At the PBEsol level, Si: silicon with 3 N added, in charge state +1, structure 193ea8 shows an energy from the start of -0.54 eV.
At the DFT (PBEsol) level, diamond cubic tin shows a bulk modulus of 42 GPa. When it is measured, the bulk modulus is 43 GPa (diamond cubic (alpha)).
At the hybrid DFT (HSE06) level, P4O7S in Pmc21 shows a calculated band gap of 5.10 eV.
According to r²SCAN+rVV10, Cs2PoBr6 in P-3m1 has a volume of 36.5 Å³/atom. In the lab, Cs2PoBr6 (Fm-3m) shows a volume of 36.87 Å³/atom (diffraction).
At the hybrid DFT (HSE06) level, magnesium niobate in #146 shows a calculated band gap of 4.93 eV. In the lab, MgNb2O6 (Pbcn) shows an optical gap of 4.2 eV (single crystal, 15 K, optical absorption edge).
At the Stillinger-Weber (force field) level, HgZnSe2 in P3m1 (+1.6% biaxial strain in the (10-10) plane) shows an energy relative to the unstrained cell of 3.761 meV/atom and a mean in-plane stress, positive in tension of 1.454 GPa.
At the r²SCAN+rVV10 level, r-boron monosulfide shows a density of 2.59 g/cm³ and a cohesive energy of 5.18 eV/atom.
According to PBEsol on HSE06 bands with spin–orbit coupling, SrAlSiH in P3m1 has a hole mobility at 300 K (mean over directions) of 206.5 cm²/(V s), a hole mobility at 300 K (in the basal plane) of 232.3 cm²/(V s) and a hole mobility at 300 K (along c) of 154.8 cm²/(V s).
According to DFT (r2SCAN), HfO2: the (−111) surface of monoclinic HfO2 with 3 O and 2 H added, structure e80cf7 has an energy from the start of -2.35 eV.
At the PET-OMAD-S (machine-learned potential) level, hcp Sc in P63/mmc (-4.5% uniaxial strain along [0001]) shows an energy relative to the unstrained cell of 11.62 meV/atom and a uniaxial stress, positive in tension of -4.090 GPa.
According to PET-MAD-S 1.6 (machine-learned potential), Sr₂ZnN₂ (strontium zinc nitride) in #139 has a mean lattice thermal conductivity at 300 K of 5.623 W/(m K), a lattice thermal conductivity across the c axis at 300 K of 5.385 W/(m K), a lattice thermal conductivity along the c axis at 300 K of 6.101 W/(m K) and a mean lattice thermal conductivity at 300 K with a single isotope of each element of 5.752 W/(m K).
At the DFT (PBE) level, Li₂PdO₂ (lithium palladium oxide) in #71 (under uniaxial strain of -1.5% in the [010] direction) shows a volume of 10.7 Å³/atom. Measurements on unstrained Li2PdO2 (Immm) find a volume of 10.41 Å³/atom (diffraction).
At the WC level, CaAl2C2 in P-3m1 shows a calculated band gap of 0.74 eV.
According to hybrid DFT (HSE06), LiMgPdSn-type MnFeCoSi has a calculated band gap of 0.00 eV.
At the optB86b-vdW level, NbReSe₄ (niobium rhenium selenide) in #51 shows a net magnetic moment of 0.00 μB/atom.
At the r²SCAN, of the electrons alone, at long wavelengths level, Rb2W4O13 in P6 shows a refractive index of 2.105 and a birefringence of 0.028.
According to hybrid DFT (HSE06), HfSnN₂ (hafnium tin nitride) in #129 has a volume of 15.3 Å³/atom.
According to r²SCAN+U+rVV10, LiCrPO4 in Fdd2 has a density of 3.52 g/cm³ and an energy above competing phases of 56 meV/atom.
According to phonons alone in r²SCAN, at 300 K, YCd2In in P4/mmm has a mean free path of electrons at 300 K in r2SCAN of 6.6 nm.
According to hybrid DFT (HSE06), HgSeO₂F in #14 has a calculated band gap of 3.83 eV.
According to DFT (r2SCAN), LiAu8 in I4/mmm has a logarithmic mean energy of the phonons that couple in r2SCAN of 8.1 meV and a product of λ and the phonons' mean square energy of 35 meV².
At the r²SCAN0 level, Na2CaMgF6 in R3 shows a calculated least direct gap of 10.33 eV and a density of 2.89 g/cm³.
According to DFT (PBE), LiPt7 in Fm-3m has a density of states within about 0.2 eV of the Fermi level of 1.170 states/eV per atom.
According to DFT (r2SCAN), LiBaBi intermetallic in #198 has a calculated band gap of 1.11 eV.
At the r²SCAN+rVV10 level, Na₂SnBi intermetallic in #123 shows a volume of 26.6 Å³/atom.
According to vdW-DF2, Cd5S3Se2 in R3m (at 4 GPa) has a hole mass (harmonic mean over directions) of 0.205 m_e.
According to r²SCAN+rVV10, NiFeS₂ (nickel iron sulfide) in #49 has a density of 4.42 g/cm³, a cohesive energy of 4.45 eV/atom and a states at Fermi level of 0.86 per eV per atom.
According to DFT (r2SCAN), WMoCSi in #25 has a volume of 12.9 Å³/atom.
According to r²SCAN+rVV10, from the optical spectrum, KHgSn intermetallic in #194 has a plasma energy of the free electrons of 3.58 eV.
According to PBE+D3(BJ), antifluorite lithium selenide has a lowest optical phonon at the zone centre (negative if imaginary) of 308.0 cm⁻¹.
According to a symmetry test for piezoelectricity, SrCaIBr₃ in #14 has a size of the longitudinal piezoelectric coefficient d along c of 0.0 pC/N, a largest coupling of a longitudinal thickness vibration of 0.0 %, a largest longitudinal piezoelectric strain coefficient of 0.0 pC/N, a largest longitudinal piezoelectric stress coefficient of 0.00 C/m², a largest transverse coefficient e31,f of a clamped film of 0.00 C/m² and a largest longitudinal piezoelectric voltage coefficient of 0 mV m/N.
At the PBE+D3(BJ) level, the (100) surface plane of GaAlN₂ (gallium aluminum nitride) in #31 (4.7 Å thick layer) shows a surface electron affinity of 3.80 eV.